Computed values

tetragonal Na$_{3}$PO$_{4}$ (space group #122)
functional: HSE06
computed direct band gap: 6.44 eV

RaCa2Bi2 (space group P-3m1)
functional: HSE06
computed direct band gap: 1.57 eV

monoclinic WO$_{3}$ (space group #14)
functional: HSE06
computed direct band gap: 2.93 eV
experiment: smallest direct gap 3.5 eV (direct optical gap, photoelectrochemical)

tetragonal CaCdO$_{2}$ (space group #123)
functional: HSE06
computed direct band gap: 2.79 eV
experiment: Cd0.5Ca0.5O (alloy, Fm-3m): optical gap 2.83 eV

LiGeBr3 (space group R3c)
functional: HSE06
computed direct band gap: 3.56 eV

ScInO3 (space group Ibca)
functional: HSE06
computed direct band gap: 4.01 eV

tetragonal LiAlS$_{2}$ (space group #122)
functional: r2SCANh
computed direct band gap: 4.64 eV
calculated density: 2.06 g cm⁻³
energy relative to competing phases: -88 meV/atom

monoclinic Mg$_{2}$C$_{2}$AsN$_{3}$ (space group #5)
functional: HSE06
computed direct band gap: 3.07 eV

orthorhombic CeTaO$_{4}$
functional: HSE06
computed direct band gap: 3.03 eV

orthorhombic MgTi$_{5}$Sb$_{2}$O$_{16}$ (space group #65)
functional: HSE06
computed direct band gap: 3.48 eV

trigonal KCu$_{3}$Se$_{2}$ (space group #164)
functional: r2SCAN
computed direct band gap: 1.59 eV

ScAlB2O6 (space group C2/c)
functional: HSE06
computed direct band gap: 6.44 eV

cubic Rb$_{2}$TlInBr$_{6}$ (space group #225)
functional: r2SCAN+rVV10
computed direct band gap: 2.63 eV

monoclinic K$_{10}$I$_{9}$ (space group #12)
functional: HSE06
computed direct band gap: 1.66 eV

cubic Mg$_{3}$SbN (space group #221)
functional: HSE06
computed direct band gap: 1.56 eV
computed energy gap including spin-orbit interaction: 1.25 eV
calculated density: 4.24 g cm⁻³
energy relative to competing phases: -51 meV/atom
experiment: Mg3SbN (Pm-3m): smallest direct gap 1.3 eV (film, 295 K, optical absorption onset)

rhombohedral RbCoGe$_{2}$O$_{6}$ (space group #146)
functional: HSE06
computed direct band gap: 5.09 eV

Au2Se (space group R-3m)
functional: HSE06
computed direct band gap: 1.93 eV
computed energy gap including spin-orbit interaction: 1.74 eV

Cs2KScI6 (space group Fm-3m, cubic)
functional: r2SCAN+rVV10
computed direct band gap: 2.73 eV

monoclinic KTlPb$_{2}$S$_{3}$ (space group #6)
functional: HSE06
computed direct band gap: 1.12 eV

RbBr2Cl (space group P4/mmm)
functional: HSE06
computed direct band gap: 2.94 eV

monoclinic Gd$_{2}$CuS$_{4}$ (space group #12)
functional: PBE
computed direct band gap: 0.25 eV

Sr2AlUO6 (space group Fm-3m)
functional: r2SCAN+U
computed direct band gap: 2.98 eV

double perovskite Pb$_{2}$MgTeO$_{6}$ (space group #148)
functional: HSE06
computed direct band gap: 4.34 eV

CaTiN2 (space group Pmmn)
functional: HSE06
computed direct band gap: 1.80 eV

RbScTe4 (space group P4/nbm)
functional: HSE06
computed direct band gap: 1.19 eV
computed energy gap including spin-orbit interaction: 0.35 eV

orthorhombic Ca$_{2}$BN$_{2}$(N$_{3}$) (space group #47)
functional: HSE06
computed direct band gap: 3.67 eV

tetragonal Sr$_{2}$BiH (space group #123)
functional: HSE06
computed direct band gap: 0.87 eV

Ag6V2O7 (space group P1)
functional: HSE06
computed direct band gap: 1.39 eV

RaSrB2O5 (space group P4/nbm)
functional: HSE06
computed direct band gap: 6.48 eV

orthorhombic WOBr$_{3}$ (space group #71)
functional: HSE06
computed direct band gap: 1.28 eV

Tl4V2O7 (space group P-3m1)
functional: PBE
computed direct band gap: 2.62 eV

trigonal ScSeI (space group #156)
functional: HSE06
computed direct band gap: 3.29 eV